Computed values

Crystal	Space group	Case	Functional	Remark	Result	experiment
Lu	R-3m	-	DFT-r2SCAN	-	hull distance 14 meV per atom; cohesive energy per atom 4.32 eV atom⁻¹; density of states at the Fermi level 0.69 per eV per atom; band value of the electronic specific heat coefficient 1.63 mJ/(mol K²); density ρ 10 g cm⁻³	Lu (P63/mmc): Sommerfeld coefficient 8.194 mJ/(mol K²); Lu (hcp, P63/mmc): cohesive energy 102.2 kcal/mol (heat of sublimation); Lu (phase not stated): density 9840 kg/m³ (polycrystal, 100 K)
Pt5RuHf2	Pbam, no. 55	-	DFT-r2SCAN	-	hull distance 7 meV per atom; cohesive energy per atom 6.95 eV atom⁻¹; density of states at the Fermi level 0.56 per eV per atom; band value of the electronic specific heat coefficient 10.56 mJ/(mol K²); density ρ 18.78 g cm⁻³; formation enthalpy with spin-orbit coupling -1.005 eV atom⁻¹	-
a-Si0.39La0.31Zr0.3O1.845	-	-	r2SCAN+rVV10	a learned potential made the glass	vibrational entropy at 300 K 2.30 k_B per atom; ZPE 77.6 meV per atom	-
Sc2MoFe5B2	P4/mbm	-	DFT-r2SCAN	-	hull distance 206 meV per atom; cohesive energy per atom 5.07 eV atom⁻¹; density of states at the Fermi level 0.75 per eV per atom; band value of the electronic specific heat coefficient 17.6 mJ/(mol K²); density ρ 6.58 g cm⁻³	-
PtNiFeMo	I-4m2, no. 119	-	DFT-r2SCAN	-	hull distance 110 meV per atom; cohesive energy per atom 5.28 eV atom⁻¹; density of states at the Fermi level 0.72 per eV per atom; band value of the electronic specific heat coefficient 6.76 mJ/(mol K²); density ρ 12.72 g cm⁻³; formation enthalpy with spin-orbit coupling -0.118 eV atom⁻¹	-
CuCaSr3	Pm-3m, no. 221	-	DFT-r2SCAN	-	hull distance 81 meV per atom; cohesive energy per atom 2.23 eV atom⁻¹; density of states at the Fermi level 0.73 per eV per atom; band value of the electronic specific heat coefficient 8.55 mJ/(mol K²); density ρ 2.70 g cm⁻³	-
MnP-type iridium monosilicide (IrSi)	-	-	DFT-PBEsol	-	frequency of the lowest Γ-point optical mode (negative values denote imaginary frequencies) 87.97 cm⁻¹; average linear thermal expansion coefficient at 300 K 10.77 ppm/K; mean Gruneisen parameter ⟨γ⟩ (300 K) 2.749; constant-pressure heat capacity at 300 K 45.54 J/(mol K); entropy at 298.15 K 56.98 J/(mol K)	linear thermal expansion coefficient 9.69 10⁻⁶/K (powder, 298 to 1373 K, high-temperature X-ray diffraction)
Ni9Fe2Ta	P4/mmm, no. 123	-	DFT-r2SCAN	-	hull distance 25 meV per atom; cohesive energy per atom 5.11 eV atom⁻¹; density of states at the Fermi level 0.49 per eV per atom; band value of the electronic specific heat coefficient 13.7 mJ/(mol K²); density ρ 10.09 g cm⁻³; formation enthalpy with spin-orbit coupling -0.177 eV atom⁻¹	-
Ru2BaO8	C2/m, no. 12	-	DFT-r2SCAN	-	isochoric molar heat capacity at 50 K 81 J/(mol K); isochoric molar heat capacity at 100 K 138 J/(mol K); isochoric molar heat capacity at 200 K 187 J/(mol K); isochoric molar heat capacity at 298 K 213 J/(mol K); isochoric molar heat capacity at 600 K 252 J/(mol K); isochoric molar heat capacity at 1000 K 265 J/(mol K)	-
Pb2Fe3	R-3m, no. 166	lattice parameters set to Fe3Sn2 values	PBEsol+DMFT	-	electronic heat capacity coefficient 125.15 mJ/(mol K²)	-
In3Hg2Ag3Te8	P-4, no. 81	-	r2SCAN+rVV10	-	isochoric molar heat capacity at 50 K 221 J/(mol K); isochoric molar heat capacity at 100 K 330 J/(mol K); isochoric molar heat capacity at 200 K 379 J/(mol K); isochoric molar heat capacity at 298 K 390 J/(mol K); isochoric molar heat capacity at 600 K 397 J/(mol K); isochoric molar heat capacity at 1000 K 398 J/(mol K)	-
Co0.78Ta0.11Mo0.05C0.06 metallic glass	-	-	DFT-r2SCAN	a learned potential made the glass	vibrational entropy at 300 K 3.66 k_B per atom; ZPE 37.4 meV per atom	-
Cu2Zr	Cmcm, no. 63	-	DFT-r2SCAN	-	hull distance 66 meV per atom; cohesive energy per atom 4.61 eV atom⁻¹; density of states at the Fermi level 0.28 per eV per atom; band value of the electronic specific heat coefficient 2.01 mJ/(mol K²); density ρ 7.96 g cm⁻³	-
ZnCo2Y3	P4/mmm, no. 123	(110) surface, film 7.1 angstroms in thickness	PBEsol+DMFT	-	electronic heat capacity coefficient 11.694 mJ/(mol K²)	-
YMgInSn	Pmmm	-	DFT-r2SCAN	-	hull distance 35 meV per atom; cohesive energy per atom 3.39 eV atom⁻¹; density of states at the Fermi level 0.43 per eV per atom; band value of the electronic specific heat coefficient 4.04 mJ/(mol K²); density ρ 5.94 g cm⁻³; formation enthalpy with spin-orbit coupling -0.522 eV atom⁻¹	-
Li4SnS4 (lithium orthothiostannate)	Pnma, no. 62	-	DFT-r2SCAN	-	vib. entropy (50 K) 22.5 J/(mol K); vib. entropy (100 K) 70.2 J/(mol K); vib. entropy (200 K) 166.5 J/(mol K); vib. entropy (298 K) 240.3 J/(mol K); vib. entropy (600 K) 386.1 J/(mol K); vib. entropy (1000 K) 498.6 J/(mol K)	-
PtV2	I4/mmm, no. 139	-	PBEsol+DMFT	-	electronic heat capacity coefficient 12.633 mJ/(mol K²)	-
NbMn2S6	C2/m, no. 12	-	r2SCAN+rVV10	-	hull distance 58 meV per atom; cohesive energy per atom 4.47 eV atom⁻¹; density of states at the Fermi level 0.30 per eV per atom; band value of the electronic specific heat coefficient 6.39 mJ/(mol K²); density ρ 3.86 g cm⁻³	-
InHgPSe	R3m, no. 160	-	DFT-PBEsol	-	frequency of the lowest Γ-point optical mode (negative values denote imaginary frequencies) 30.84 cm⁻¹; average linear thermal expansion coefficient at 300 K 4.715 ppm/K; mean Gruneisen parameter ⟨γ⟩ (300 K) 0.571; constant-pressure heat capacity at 300 K 94.04 J/(mol K); entropy at 298.15 K 162.32 J/(mol K)	-
PtRhScY	P4mm, no. 99	-	PBEsol+DMFT	-	electronic heat capacity coefficient 6.596 mJ/(mol K²)	-
Ba5OS4	I4, no. 79	-	r2SCAN+rVV10	-	isochoric molar heat capacity at 50 K 100 J/(mol K); isochoric molar heat capacity at 100 K 179 J/(mol K); isochoric molar heat capacity at 200 K 227 J/(mol K); isochoric molar heat capacity at 298 K 239 J/(mol K); isochoric molar heat capacity at 600 K 247 J/(mol K); isochoric molar heat capacity at 1000 K 248 J/(mol K)	-
a-Y0.35Si0.3B0.27Al0.08O1.65	-	-	r2SCAN+rVV10	a learned potential made the glass	vibrational entropy at 300 K 1.89 k_B per atom; ZPE 94.9 meV per atom	-
BiMgVO5	P21/c	-	DFT-r2SCAN	-	isochoric molar heat capacity at 50 K 27.2 J/(mol K); isochoric molar heat capacity at 100 K 66.4 J/(mol K); isochoric molar heat capacity at 200 K 121.6 J/(mol K); isochoric molar heat capacity at 298 K 150.4 J/(mol K); isochoric molar heat capacity at 600 K 183.2 J/(mol K); isochoric molar heat capacity at 1000 K 192.8 J/(mol K)	-
Pb(SCN)2 (lead thiocyanate)	C2/c, no. 15	-	r2SCAN+rVV10	-	vib. entropy (50 K) 32.9 J/(mol K); vib. entropy (100 K) 79.8 J/(mol K); vib. entropy (200 K) 149.1 J/(mol K); vib. entropy (298 K) 198.1 J/(mol K); vib. entropy (600 K) 297.5 J/(mol K); vib. entropy (1000 K) 378.7 J/(mol K)	-
AuNb3Ti3	P-1, no. 2	-	DFT-r2SCAN	-	hull distance 104 meV per atom; cohesive energy per atom 5.37 eV atom⁻¹; density of states at the Fermi level 1.03 per eV per atom; band value of the electronic specific heat coefficient 17.01 mJ/(mol K²); density ρ 8.51 g cm⁻³; formation enthalpy with spin-orbit coupling -0.133 eV atom⁻¹	-
Cu2Pt8Mn	C2/m, no. 12	-	DFT-r2SCAN	-	hull distance 38 meV per atom; cohesive energy per atom 5.38 eV atom⁻¹; density of states at the Fermi level 0.80 per eV per atom; band value of the electronic specific heat coefficient 20.7 mJ/(mol K²); density ρ 18.05 g cm⁻³; formation enthalpy with spin-orbit coupling -0.229 eV atom⁻¹	-
Nb2GeSi2As	P4mm, no. 99	-	a learned potential, harmonic, on a structure that the potential relaxed and DFT didn't	-	first phononic band gap edge ratio from a machine-learned interatomic potential (upper/lower, 1 when there is no gap) 1; zero-point vibrational energy (ZPVE) from a machine-learning interatomic potential 45.0 meV per atom; harmonic lattice entropy at 298 K from ML force field phonons 147.6 J/(mol K)	-
AuAsO4	C2/c, no. 15	-	DFT-PBEsol	doubtful: it relaxed to a cell whose proportions differ from the given one's by over 8%	frequency of the lowest Γ-point optical mode (negative values denote imaginary frequencies) 79.01 cm⁻¹; average linear thermal expansion coefficient at 300 K 3.695 ppm/K; mean Gruneisen parameter ⟨γ⟩ (300 K) 0.117; constant-pressure heat capacity at 300 K 109.14 J/(mol K); entropy at 298.15 K 127.74 J/(mol K)	-
InAgLa4	P2_1/m, no. 11	-	DFT-r2SCAN	-	hull distance 35 meV per atom; cohesive energy per atom 3.81 eV atom⁻¹; density of states at the Fermi level 0.95 per eV per atom; band value of the electronic specific heat coefficient 13.44 mJ/(mol K²); density ρ 6.70 g cm⁻³	-
Cu6Sn5 with 2 of 12 Cu atoms replaced by Fe and 2 of 10 Sn atoms by Bi	-	-	DFT-r2SCAN	it fails the test of stability	volumetric change from elements to compound -7.46 %; formation enthalpy 0.0314 eV/atom; reaction energy for formation from competing phases 0.069 eV/atom	-
YRh2As2	P4/nmm	-	PBEsol+DMFT	-	electronic heat capacity coefficient 7.765 mJ/(mol K²)	-
Y4N3S	P6_3/mmc, no. 194	-	DFT-r2SCAN	-	hull distance 7 meV per atom; cohesive energy per atom 6.26 eV atom⁻¹; density of states at the Fermi level 0.16 per eV per atom; band value of the electronic specific heat coefficient 2.96 mJ/(mol K²); density ρ 5.50 g cm⁻³	-